Computed values

compound & symmetry & case & theory & remark & result & expt. \\
\hline
CdZn$_4$Se$_5$ (cadmium zinc selenide) & R3m, No. 160 & substitutional Li impurity at the Zn site, 3a (0, 0, 0.4), allowed μ$_i$ giving the lowest defect ΔH$_f$ & r²SCAN with HSE06 band edges & - & defect formation enthalpy with the Fermi energy at midgap -0.12 eV & - \\
monazite NdPO$_4$(001) deposited on cubic YNiBi(110) & - & - & r²SCAN+rVV10 with HSE06 band edges & 4f levels left out & valence band lineup (NdPO$_4$ measured from YNiBi) -5.17 eV; conduction band lineup (NdPO$_4$ measured from YNiBi) 2.12 eV & - \\
intermetallic LaMg$_2$Al$_2$ & I4/mmm, No. 139 & - & r2SCAN & - & second-order elastic constant C$_{11}$ 92.3 GPa; second-order elastic constant C$_{12}$ 34.8 GPa; second-order elastic constant C$_{13}$ 34.5 GPa; second-order elastic constant C$_{33}$ 99.4 GPa; second-order elastic constant C$_{44}$ 50.6 GPa; second-order elastic constant C$_{66}$ 46.4 GPa & - \\
Ge3N4 & I-43d & - & r2SCAN & - & optical dielectric constant calculated with r2SCAN 5.31 & - \\
intermetallic LaPdAuSn & P$\bar{3}$m1, No. 164 & - & r2SCAN & - & worst-axis ρ$_{0λ}$ 22.5 ×10⁻¹⁶ Ω m² & - \\
amorphous B$_{58}$C$_8$H$_9$Si$_{25}$ (1.872 g/cm3) & - & - & r²SCAN+rVV10 & a learned potential made the glass & harmonic c$_V$ at 100 K 0.250 J/g·K; harmonic c$_V$ at 150 K 0.459 J/g·K; harmonic c$_V$ at 200 K 0.658 J/g·K; harmonic c$_V$ at 250 K 0.834 J/g·K; harmonic c$_V$ at 300 K 0.980 J/g·K; harmonic c$_V$ at 400 K 1.20 J/g·K & - \\
intermetallic Ba$_2$MgAu$_3$Sn$_4$ & P$\bar{4}$m2, No. 115 & - & r2SCAN & - & λ at the reflectance dip 480 nm; reflectance R(λ$_{dip}$) 45 % & - \\
diantimony tritelluride (Sb$_2$Te$_3$) & P$\bar{3}$m1, No. 164 & nanosheet, 3-layer stack & SCAN+rVV10 & - & energy of cleavage 0.3 J/m^2 & - \\
Ba$_2$CaMoO$_6$ (barium calcium molybdenum oxide) & C2/m, No. 12 & - & PBEsol & - & a 10.18 Å; lattice parameter b 5.875 Å; lattice parameter c 5.928 Å & - \\
BaMnAsF & P4/nmm, No. 129 & evaluated at temperature T = 600 K & r2SCAN & - & frequency ω at which the normalized cumulative κ$_L$ of 100 nm grains reaches 50% 61 cm-1; frequency ω at which the normalized cumulative κ$_L$ of 100 nm grains reaches 90% 146 cm-1 & - \\
intermetallic La$_4$Ni$_3$Ru & Pmm2, No. 25 & - & r2SCAN & - & avg. Bader vol. (La) 23.7 Å3; avg. Bader vol. (Ni) 21.0 Å3; avg. Bader vol. (Ru) 24.5 Å3 & - \\
LiMnHP$_2$O$_7$ & P$\bar{1}$, No. 2 & - & r²SCAN+U & - & Néel transition temperature 5.3 K; magnetic ordering temperature in the mean-field approximation 9.1 K; paramagnetic Curie–Weiss temperature -7.6 K; bandwidth of the spin-wave dispersion 1.0 meV; maximum magnon velocity v$_{max}$ 0.56 km/s; smallest spin wave velocity 0.18 km/s & - \\
intermetallic BaIrIn$_4$ & Pmma, No. 51 & valence-band holes & HSE06 with spin–orbit coupling & - & peak relaxation-time-normalized power factor at 300 K 1.0 ×10¹⁰ W/(m K² s); peak relaxation-time-normalized power factor at 600 K 2.3 ×10¹⁰ W/(m K² s); peak relaxation-time-normalized power factor at 900 K 3.8 ×10¹⁰ W/(m K² s) & - \\
monoclinic lithium metaborate & - & - & r²SCAN shifted to the HSE06 gap & - & threshold energy for direct absorption of 1 per micrometer 7.58 eV; calculated absorption onset relative to the band gap 0.11 eV; threshold energy for direct absorption of 10 per micrometer 8.65 eV; 589 nm absorption coefficient due to k-conserving transitions 0.00 per μm; maximum theoretical PV efficiency for a 0.5-micrometer-thick absorber (direct absorption only) 0.0 % & - \\
C$_2$H$_6$MnO$_6$ & P2$_1$/c, No. 14 & - & r²SCAN+U+rVV10 & - & paramagnetic Curie–Weiss temperature -4.8 K & - \\
AuAlS2 & P42/m & - & MACE-MPA-0+D3(BJ) (machine-learned potential) & - & lowest optical phonon frequency at Γ (imaginary shown as negative) 48.54 cm-1 & - \\
amorphous SiO$_2$-Al$_2$O$_3$ (molar ratio 74.2:25.8) & - & - & r²SCAN+rVV10 & a learned potential made the glass & mass density ρ$_m$ 2.405 g/cm3; modulus of elasticity 76.036 GPa; average coordination number of the cations 4.070; mean nearest-neighbour bond distance 1.687 Å; energy of formation from the elements -3.013 eV per atom & - \\
Sc4MgPd5 & P4/mmm & neutral Pd vacancy, site 2h at 0.5 0.5 0.1, Pd-rich & r2SCAN & - & formation enthalpy 1.9 eV & - \\
La7Pt5 & C2/m & - & r2SCAN & - & avg. Bader vol. (La) 25.4 Å3; avg. Bader vol. (Pt) 35.7 Å3 & - \\
intermetallic MoPt$_2$ & Immm, No. 71 & - & r2SCAN & - & absorption cross section per unit volume of a small sphere in water from 400 to 700 nm 6.9 μm²/μm³; absorption cross section per unit volume of a small sphere in water from 700 to 1350 nm 3.1 μm²/μm³ & - \\
SrLiAs (strontium lithium arsenide) & P6$_3$/mmc, No. 194 & - & HSE06 & doubtful & electron effective mass 0.41 m_0 & - \\
SrMgCo(PO4)2 & P-1 & - & r²SCAN+U & - & hull distance 9 meV atom⁻¹; mass per unit volume 3.91 g/cm3 & - \\
LiMoP2O7 & P21 & - & r²SCAN+U & - & on-site magnetic moment m_Mo 1.77 μB & - \\
Mn$_2$FeRh$_2$CoAl$_2$ & P$\bar{4}$m2, No. 115 & - & PET-OMat-S (machine-learned potential) & - & heat of formation -0.4 eV per atom & - \\
C$_{14}$H$_{24}$Ag$_2$F$_4$O$_4$S$_4$ & P$\bar{1}$, No. 2 & - & r²SCAN+rVV10 & - & hydrostatic pressure coefficient of the energy gap -139 meV/GPa; calculated change in band gap per unit volumetric strain 2.21 eV; calculated dE_g^dir/d ln V 2.05 eV; inverse volume compressibility 15.9 GPa & - \\
LiCePO & P4/nmm, No. 129 & - & r2SCAN & - & avg. Bader vol. (Li) 3.4 Å3; avg. Bader vol. (Ce) 17.3 Å3; avg. Bader vol. (P) 32.6 Å3; avg. Bader vol. (O) 11.3 Å3 & - \\
K$_3$NaZr$_2$O$_6$ (potassium sodium zirconium oxide) & C2/m, No. 12 & - & r2SCAN & - & conduction-band density-of-states effective mass 2.4 m_0; effective conduction band density of states (300 K) 9.1e+19 per cm³; CB1–CB2 separation 0.35 eV; m$_h$* 4.0 m_0; DOS effective mass m*$_{DOS}$ (holes) 9.5 m_0; effective density of states at the valence band edge at 300 K 7.3e+20 per cm³ & - \\
manganese monoselenide (MnSe) & R$\bar{3}$m, No. 166 & - & r2SCAN & - & ab-plane effective electron mass 0.71 m_0 & - \\
HfOSe & P4/nmm, No. 129 & under biaxial strain of -0.75% in the (110) plane & r2SCAN & - & E(ε) − E(0) 1.545 meV atom⁻¹; average in-plane stress (tensile positive) -2.147 GPa & - \\
Eu$_2$YbNbO$_6$ (europium ytterbium niobium oxide) & P2$_1$/c, No. 14 & - & r2SCAN & - & magnetic polarization J 1.11 T & - \\
LaCrO4(OH) & P21/c & - & r2SCAN & - & volume 13 Å^3/atom & volume = 13.08 Å³/atom (diffraction) \\
SrCu$_2$GeS$_4$ & P3$_2$21, No. 154 & evaluated at temperature T = 300 K & r2SCAN & - & third-order anharmonic force in classically sampled thermal configurations as a percent of the harmonic force 21; Γ$_{4ph}$ as a percentage of Γ$_{total}$ for heat-carrying phonons 8; coherences' conductivity κ$_C$ as a percentage of total lattice thermal conductivity 12 & - \\